At the r2SCAN level, C49 ZrSi2 shows a ΔV_ZP/V_static of 0.53 % of volume, an average atomic volume at 300 K of 16.92 Å^3/atom, a crystal density (300 K) of 4.82 g/cc, a static bulk modulus of 127 GPa, a bulk modulus (0 K) of 125 GPa and a bulk modulus (300 K) of 123 GPa. In the lab, ZrSi2 (Cmcm) shows a volume of 16.79 Å³/atom (diffraction) and a density of 4.83 g/cm³.